{"compound": "Y3Pt3InSn2", "space_group": "No. 38", "method": "r2SCAN meta-GGA", "mean Bader basin volume V_Bader of Y [Å^3]": 15.1, "mean Bader basin volume V_Bader of Pt [Å^3]": 27.4, "mean Bader basin volume V_Bader of In [Å^3]": 21.3, "mean Bader basin volume V_Bader of Sn [Å^3]": 22.8}
{"compound": "MnBr2", "space_group": "No. 166", "method": "HSE06 hybrid DFT", "calculated lowest direct bandgap [eV]": 4.29, "experimental value": "MnBr2 (P-3m1): band gap = 4.4 eV (film, 1 layer, 1.7 K, scanning tunnelling spectroscopy)"}
{"compound": "BaRhSiN", "space_group": "P4/nmm", "method": "r2SCAN meta-GGA", "free-carrier plasma energy without interband screening [eV]": 1.54, "minimum Drude plasma frequency over polarization directions [eV]": 0.75, "first (lowest) plasmon energy [eV]": 12.10, "solar absorptivity of the opaque material [%]": 62, "T_vis of a 10 nm film [%]": 38, "hyperbolic window width [eV]": 0.00}
{"compound": "Co5Ga4Ge", "space_group": "P4/mmm", "method": "r2SCAN meta-GGA", "atomic volume [A^3/atom]": 11.7}
{"compound": "KMoP2O7", "space_group": "No. 14", "method": "r²SCAN+U", "2p-projected electron count per O site in the occupied bands": 5.0, "occupied O 2p band center relative to the valence band maximum [eV]": -4.26}
{"compound": "Zr6RuPt", "space_group": "No. 139", "method": "r2SCAN meta-GGA", "N_4d(EF) of Zr in states/(eV·Zr atom)": 0.90, "N_4d(EF) of Ru in states/(eV·Ru atom)": 0.94, "N_5d(EF) of Pt in states/(eV·Pt atom)": 0.48}
{"compound": "Na6Be8O11", "space_group": "No. 2", "method": "r2SCAN meta-GGA", "total (electronic + ionic) dielectric constant": 9.7}
{"compound": "Hf2CBi2", "space_group": "R-3m", "method": "r²SCAN+rVV10", "atomic volume [A^3/atom]": 22.0}
{"compound": "Ag3CdFe3F14", "space_group": "No. 166", "method": "r2SCAN meta-GGA", "E_form [eV atom⁻¹]": -2.16}
{"compound": "zinc-blende GaP", "system": "pair made of oxygen substituting for phosphorus and a hydrogen interstitial", "method": "HSE06 hybrid DFT", "binding energy for O_P[+] + H_i[+] -> (O_P–H_i)[2+] (positive if bound) [eV]": 0.59, "binding energy for O_P[+] + H_i[−] -> (O_P–H_i)[0] (positive if bound) [eV]": 1.99}
{"compound": "RuZn13", "space_group": "No. 12", "method": "r2SCAN meta-GGA", "N(EF) [per eV per atom]": 0.22}
{"compound": "CoInGe(100) slab", "space_group": "No. 62", "method": "r2SCAN meta-GGA", "surface energy σ [J m⁻²]": 0.89}
{"compound": "Co2Ag", "space_group": "I4/mmm", "method": "RPA@PBEsol", "remark": "doubtful: it includes the strain energy of another functional's geometry", "E_form [eV atom⁻¹]": 0.25}
{"compound": "Cu2MnTiS4", "space_group": "No. 121", "method": "r2SCAN meta-GGA", "principal component of the electric field gradient at the copper site [×10²¹ V/m²]": -1.00, "(Vxx − Vyy)/Vzz at the Cu site": 0.02, "Cu quadrupolar coupling constant CQ (absolute value) [MHz]": 5.33, "highest Cu NQR frequency [MHz]": 2.66, "principal component of the electric field gradient at the manganese site [×10²¹ V/m²]": 1.68, "(Vxx − Vyy)/Vzz at the Mn site": 0.01}
{"compound": "Mg5RhAu4", "space_group": "No. 123", "method": "r2SCAN meta-GGA", "Drude plasma frequency [eV]": 6.44, "Fermi velocity vF (rms) [×10⁵ m/s]": 9.77, "ρλ [×10⁻¹⁶ Ω m²]": 12.5, "lowest Drude plasma frequency [eV]": 5.45, "Drude plasma energy (maximum over directions) [eV]": 6.89, "figure of merit ρλ along the optimal transport axis [×10⁻¹⁶ Ω m²]": 11.2}
{"compound": "Ta3NbO10", "space_group": "Cm", "method": "TM", "remark": "doubtful", "electron band mass [mₑ]": 0.45}
{"compound": "Ca3NpN4", "space_group": "I4/mmm", "method": "r2SCAN meta-GGA", "mean Bader basin volume V_Bader of Ca [Å^3]": 12.1, "mean Bader basin volume V_Bader of Np [Å^3]": 15.9, "mean Bader basin volume V_Bader of N [Å^3]": 16.1}
{"compound": "ScCoH3", "space_group": "No. 63", "method": "r2SCAN meta-GGA", "electron DOS mass mde [mₑ]": 1.2, "Nc at 300 K [cm^-3]": 3.4e+19, "energy difference from the first conduction band to the next with the same spin [eV]": 0.00, "hole effective mass mp* [mₑ]": 1.9, "valence-band density-of-states effective mass [mₑ]": 3.1, "effective density of states at the valence band edge at 300 K [cm^-3]": 1.4e+20}
{"compound": "Li4CdTe3", "space_group": "No. 20", "system": "antimony substituting for tellurium", "method": "r²SCAN+rVV10, against HSE06's band edges", "donor level below the CBM [eV]": 2.05, "acceptor level position above Ev [eV]": 1.14, "ionisation energy of the defect's deepest level with respect to the closer band edge [eV]": 1.14, "E_peak of the acceptor emission [eV]": 1.19, "classical carrier capture barrier ΔEb [eV]": 0.87}
{"compound": "Sr2AuRhO6", "space_group": "No. 12", "method": "r2SCAN meta-GGA", "mean net atomic charge of Sr from Bader analysis [e]": 1.63, "mean net atomic charge of Au from Bader analysis [e]": 1.11, "mean net atomic charge of Rh from Bader analysis [e]": 1.81, "mean net atomic charge of O from Bader analysis [e]": -1.03}
{"compound": "Sr3CaSn16", "space_group": "No. 44", "method": "r2SCAN meta-GGA", "mean Bader basin volume V_Bader of Sr [Å^3]": 19.8, "mean Bader basin volume V_Bader of Ca [Å^3]": 15.2, "mean Bader basin volume V_Bader of Sn [Å^3]": 31.1}
{"compound": "La4RhO7", "space_group": "C2/m", "method": "r2SCAN meta-GGA", "magnetic moment per atom [Bohr magnetons per atom]": 0.08}
{"compound": "Pd2TaGa", "space_group": "No. 123", "method": "r2SCAN meta-GGA", "reflectance (λ = 450 nm) [%]": 41, "reflectance (λ = 550 nm) [%]": 50, "reflectance (λ = 633 nm) [%]": 57, "reflectance (λ = 650 nm) [%]": 58}
{"compound": "Cs2K2BeBi2", "space_group": "R3m", "method": "r²SCAN+SOC", "E_form [eV atom⁻¹]": -0.39}
{"compound": "NaPd2In3", "space_group": "No. 191", "method": "r²SCAN+rVV10", "crystal density [g/cc]": 7.21, "E_coh [eV atom⁻¹]": 3.34, "total DOS at the Fermi energy [per eV per atom]": 0.343}
{"compound": "LaAg2Zn", "space_group": "No. 166", "method": "DFT (PBEsol)", "N(E) within ~0.2 eV of EF [states/eV per atom]": 0.701, "avg. Fermi velocity vF [10⁵ m/s]": 4.814, "isotropic shear modulus μ (Hill approximation) [GPa]": 25.28, "modulus of elasticity (Hill average) [GPa]": 67.75, "elastic constant C11 [GPa]": 121.1, "elastic constant C12 [GPa]": 63.75}
{"compound": "PdIr2O6", "space_group": "No. 150", "method": "r²SCAN shifted to the HSE06 gap", "static refractive index n(0)": 4.33, "optical permittivity ε_opt": 18.8, "real part of the complex refractive index at 589 nm": 3.80, "double refraction at long wavelengths": 0.236, "birefringence (λ = 589 nm)": 0.496, "photon energy at which the direct absorption coefficient reaches 1 μm⁻¹ [eV]": 1.13}
{"compound": "Hf4SbAsP2", "space_group": "P-6m2", "method": "r2SCAN meta-GGA", "average interband ε₂ between 800 and 2500 nm": 36}
{"compound": "SrCu2SnSe4", "space_group": "No. 23", "system": "119Sn Mössbauer spectrum", "method": "r²SCAN+rVV10", "isomer shift (IS) at the Sn site relative to CaSnO3 or SnO2 [mm/s]": 1.69, "Sn quadrupole splitting [mm/s]": -0.04, "principal component of the electric field gradient at the tin site [×10²¹ V/m²]": 0.43, "(Vxx − Vyy)/Vzz at the Sn site": 0.30}
{"compound": "C2H6Zn", "space_group": "No. 14", "system": "at 4 GPa", "method": "r²SCAN+rVV10", "electron band mass [mₑ]": 0.86}
{"compound": "double perovskite Ba2YBiO6(100) slab", "system": "YBiO4 termination above Ba2O2 and, on the other side, Ba2O2 termination above YBiO4", "method": "r2SCAN meta-GGA", "avg. surface energy γs [J m⁻²]": 1.05, "filled surface-state level above Ev [eV]": 0.59, "offset of the empty surface band minimum below the bulk CBM [eV]": 1.37, "mean tensile surface stress averaged over in-plane directions [N/m]": 1.4}
{"compound": "NaTl3Be2Cl8", "space_group": "No. 164", "method": "r²SCAN+rVV10", "effective mass of holes in the a–b plane [mₑ]": 4.1, "mh* along c [mₑ]": 0.65}